First-principles data

At the r2SCAN level, lithium indium molybdate (LiInMo2O8) (C2/c) shows a vibrational entropy at 50 K of 12 J/(mol K), a vibrational entropy at 100 K of 49 J/(mol K), a vibrational entropy at 200 K of 140 J/(mol K), a vibrational entropy at 298 K of 220 J/(mol K), a vibrational entropy at 600 K of 395 J/(mol K) and a vibrational entropy at 1000 K of 540 J/(mol K).
At the r2SCAN+rVV10 level, LaBiSb (Cmcm) shows an E_hull of 88 meV per atom, a cohesion energy of 4.12 eV per atom, a density of states at the Fermi level of 0.44 per eV per atom, a Sommerfeld parameter γ from the bare DOS at EF of 3.12 mJ/(mol K²), a density of 8.48 g/cm3 and a SOC-corrected formation energy of -0.934 eV per atom.
At the r2SCAN level, VPdAu2 (P2_1/m) shows a cohesion energy of 4.06 eV per atom, a density of states at the Fermi level of 0.50 per eV per atom, a Sommerfeld parameter γ from the bare DOS at EF of 4.68 mJ/(mol K²), a density of 14.18 g/cm3 and a SOC-corrected formation energy of -0.165 eV per atom.
At the r2SCAN+U level, Ba2CoTiO6 (C2/m) shows a vibrational entropy at 50 K of 19 J/(mol K), a vibrational entropy at 100 K of 65 J/(mol K), a vibrational entropy at 200 K of 156 J/(mol K), a vibrational entropy at 298 K of 230 J/(mol K), a vibrational entropy at 600 K of 384 J/(mol K) and a vibrational entropy at 1000 K of 507 J/(mol K).
According to r2SCAN, La3Ni4P4O2 (I4/mmm) has an E_hull of 11 meV per atom, a cohesion energy of 5.53 eV per atom, a density of states at the Fermi level of 0.39 per eV per atom, a Sommerfeld parameter γ from the bare DOS at EF of 12.0 mJ/(mol K²) and a density of 6.31 g/cm3.
At the r2SCAN level, Ba2Pt5P (I4mm) shows an E_hull of 35 meV per atom, a cohesion energy of 5.34 eV per atom, a density of states at the Fermi level of 0.19 per eV per atom, a Sommerfeld parameter γ from the bare DOS at EF of 3.60 mJ/(mol K²), a density of 11.91 g/cm3 and a SOC-corrected formation energy of -0.800 eV per atom.
At the r2SCAN level, Mn4Co2GeSi (P-4m2) shows an E_hull of 106 meV per atom, a cohesion energy of 4.08 eV per atom, a density of states at the Fermi level of 0.24 per eV per atom, a Sommerfeld parameter γ from the bare DOS at EF of 4.48 mJ/(mol K²) and a density of 7.57 g/cm3.
According to r2SCAN, Cu2MnGaSe4 (I-4) has a heat capacity Cv at 50 K of 68.8 J/(mol K), a heat capacity Cv at 100 K of 133.6 J/(mol K), a heat capacity Cv at 200 K of 177.6 J/(mol K), a heat capacity Cv at 298 K of 189.6 J/(mol K), a heat capacity Cv at 600 K of 196.8 J/(mol K) and a heat capacity Cv at 1000 K of 198.4 J/(mol K).
At the PBEsol level, Pd2AlSn3 (Pn-3m) shows a mean linear expansion coefficient α at 300 K of 13.41 ppm/°C, a macroscopic Grüneisen parameter at 300 K of 2.050, a CP(T = 300 K) of 149.34 J/(mol K) and an entropy S at T = 298.15 K of 235.56 J/(mol K).
According to r2SCAN, Ca2CdTeO6 (P2_1/c) has a heat capacity Cv at 50 K of 33 J/(mol K), a heat capacity Cv at 100 K of 86 J/(mol K), a heat capacity Cv at 200 K of 159 J/(mol K), a heat capacity Cv at 298 K of 196 J/(mol K), a heat capacity Cv at 600 K of 233 J/(mol K) and a heat capacity Cv at 1000 K of 243 J/(mol K).
According to r2SCAN+rVV10, a-Si30C70 (ρ = 2.770 g/cm³) (remark: a learned potential made the glass) has a vibrational entropy at 300 K of 1.074 k_B per atom and a vibrational zero-point energy of 123 meV per atom.
At the r2SCAN level, BiTi4S8 (F-43m) shows an E_hull of 95 meV per atom, a cohesion energy of 4.72 eV per atom, a density of states at the Fermi level of 0.50 per eV per atom, a Sommerfeld parameter γ from the bare DOS at EF of 15.2 mJ/(mol K²), a density of 3.89 g/cm3 and a SOC-corrected formation energy of -1.268 eV per atom.
According to r2SCAN, CaRhIrSn2 (P4/nmm) has an E_hull of 11 meV per atom, a cohesion energy of 4.83 eV per atom, a density of states at the Fermi level of 0.44 per eV per atom, a Sommerfeld parameter γ from the bare DOS at EF of 5.15 mJ/(mol K²), a density of 8.87 g/cm3 and a SOC-corrected formation energy of -0.585 eV per atom.
According to r2SCAN, stannite Cu2HgGeS4 (I-42m) has a mean atomic volume Vat (T = 300 K) of 20.12 Å³/atom, a mass density at 300 K of 5.45 g/cm3, a bulk modulus K0 in the static approximation of 77 GPa, a bulk modulus K at T = 0 K of 75 GPa, a bulk modulus K at T = 300 K of 73 GPa and a heat capacity Cp at 300 K of 184.8 J/(mol K). In experiments on it, the volume is 19.84 Å³/atom (diffraction) and the density is 5.5339 g/cm³ (tetragonal, low-temperature modification, X-ray density).
According to r2SCAN, Fe8Ir (I4/mmm) has an E_hull of 6 meV per atom, a cohesion energy of 5.02 eV per atom, a density of states at the Fermi level of 0.67 per eV per atom, a Sommerfeld parameter γ from the bare DOS at EF of 14.31 mJ/(mol K²), a density of 9.67 g/cm3 and a SOC-corrected formation energy of -0.080 eV per atom.
At the r2SCAN level, trirutile copper(II) tantalate (CuTa2O6) shows an E_hull of 40 meV per atom, a cohesion energy of 6.63 eV per atom, a density of states at the Fermi level of 0.11 per eV per atom, a Sommerfeld parameter γ from the bare DOS at EF of 2.34 mJ/(mol K²), a density of 8.46 g/cm3 and a SOC-corrected formation energy of -2.532 eV per atom.
According to r2SCAN+rVV10, ScInS3 (P2_1/m) has a vibrational entropy at 50 K of 20.0 J/(mol K), a vibrational entropy at 100 K of 53.0 J/(mol K), a vibrational entropy at 200 K of 112.0 J/(mol K), a vibrational entropy at 298 K of 155.0 J/(mol K), a vibrational entropy at 600 K of 237.5 J/(mol K) and a vibrational entropy at 1000 K of 300.0 J/(mol K).
At the r2SCAN level, Pd5Ag2Te (I4mm) shows an E_hull of 33 meV per atom, a cohesion energy of 3.71 eV per atom, a density of states at the Fermi level of 0.38 per eV per atom, a Sommerfeld parameter γ from the bare DOS at EF of 7.20 mJ/(mol K²), a density of 10.97 g/cm3 and a SOC-corrected formation energy of -0.137 eV per atom.
According to r2SCAN, harmonic, at constant volume, YInS3 (Pnma) (element: In) has a CV(298 K) from r2SCAN harmonic phonons of 115.5 J/(mol K).
According to r2SCAN, In3GaSn3 (P-1) has a cohesion energy of 2.76 eV per atom, a density of states at the Fermi level of 0.47 per eV per atom, a Sommerfeld parameter γ from the bare DOS at EF of 7.77 mJ/(mol K²), a density of 7.05 g/cm3 and a SOC-corrected formation energy of 0.075 eV per atom.
At the PET-OMAD-S (machine-learned potential) level, Ag2Al2SeS3 (C2) shows a mean linear expansion coefficient α at 300 K of 3.885 ppm/°C, a macroscopic Grüneisen parameter at 300 K of 0.455, a CP(T = 300 K) of 178.64 J/(mol K) and an entropy S at T = 298.15 K of 263.76 J/(mol K).
According to PBEsol, MgIn2GeO6 (R-3) has a minimum optical phonon frequency ω_min at the Γ point (imaginary modes negative) of 107.3 cm-1, a one-third of the trace of the high-frequency dielectric tensor of 4.481, a mean linear expansion coefficient α at 300 K of 3.204 ppm/°C, a macroscopic Grüneisen parameter at 300 K of 0.445, a CP(T = 300 K) of 191.6 J/(mol K) and an entropy S at T = 298.15 K of 188.8 J/(mol K).
At the PBEsol+DMFT level, Hf4CrFe3 (P4/mmm) shows an electronic specific heat coefficient of 27.232 mJ/(mol K²).
According to r2SCAN, NbRhB3 (Cmcm) has an E_hull of 0.0 meV per atom, a cohesion energy of 6.73 eV per atom, a density of states at the Fermi level of 0.23 per eV per atom, a Sommerfeld parameter γ from the bare DOS at EF of 2.70 mJ/(mol K²) and a density of 8.05 g/cm3.
At the r2SCAN level, TiTa2VC4 (P2/m) shows an E_hull of 53 meV per atom, a cohesion energy of 7.70 eV per atom, a density of states at the Fermi level of 0.31 per eV per atom, a Sommerfeld parameter γ from the bare DOS at EF of 5.76 mJ/(mol K²), a density of 10.15 g/cm3 and a SOC-corrected formation energy of -0.732 eV per atom.
According to r2SCAN, EuCu(SeO3)2 (C2/c) has an E_hull of 0.0 meV per atom, a cohesion energy of 4.28 eV per atom, a density of states at the Fermi level of 0.67 per eV per atom, a Sommerfeld parameter γ from the bare DOS at EF of 15.9 mJ/(mol K²) and a density of 5.26 g/cm3.
At the PET-OMAD-S (machine-learned potential) level, PbCdSeTe (R3m) shows a minimum optical phonon frequency ω_min at the Γ point (imaginary modes negative) of 63.26 cm-1, a mean linear expansion coefficient α at 300 K of 32.53 ppm/°C, a macroscopic Grüneisen parameter at 300 K of 3.327, a CP(T = 300 K) of 107.88 J/(mol K) and an entropy S at T = 298.15 K of 201.20 J/(mol K).
According to r2SCAN, Zr6Ir7Al16 (Fm-3m) has a heat capacity Cv at 50 K of 145 J/(mol K), a heat capacity Cv at 100 K of 357 J/(mol K), a heat capacity Cv at 200 K of 571 J/(mol K), a heat capacity Cv at 298 K of 647 J/(mol K), a heat capacity Cv at 600 K of 702 J/(mol K) and a heat capacity Cv at 1000 K of 716 J/(mol K).
At the r2SCAN level, ZnAlPS (R3m) shows a heat capacity Cv at 50 K of 17.2 J/(mol K), a heat capacity Cv at 100 K of 42.0 J/(mol K), a heat capacity Cv at 200 K of 73.2 J/(mol K), a heat capacity Cv at 298 K of 85.6 J/(mol K), a heat capacity Cv at 600 K of 96.0 J/(mol K) and a heat capacity Cv at 1000 K of 98.4 J/(mol K).
At the r2SCAN level, AcOs2Si2 (I4/mmm) shows an E_hull of 0.0 meV per atom, a cohesion energy of 6.51 eV per atom, a density of states at the Fermi level of 0.33 per eV per atom, a Sommerfeld parameter γ from the bare DOS at EF of 3.90 mJ/(mol K²), a density of 11.58 g/cm3 and a SOC-corrected formation energy of -0.681 eV per atom.
According to r2SCAN, ZnGa4Al5 (Pmmm) has an E_hull of 89 meV per atom, a cohesion energy of 2.99 eV per atom, a density of states at the Fermi level of 0.37 per eV per atom, a Sommerfeld parameter γ from the bare DOS at EF of 8.7 mJ/(mol K²) and a density of 4.89 g/cm3.
At the r2SCAN level, Co2FeAl (Fm-3m) shows a vibrational entropy at 50 K of 2.4 J/(mol K), a vibrational entropy at 100 K of 17.2 J/(mol K), a vibrational entropy at 200 K of 57.2 J/(mol K), a vibrational entropy at 298 K of 90.0 J/(mol K), a vibrational entropy at 600 K of 154.8 J/(mol K) and a vibrational entropy at 1000 K of 204.8 J/(mol K).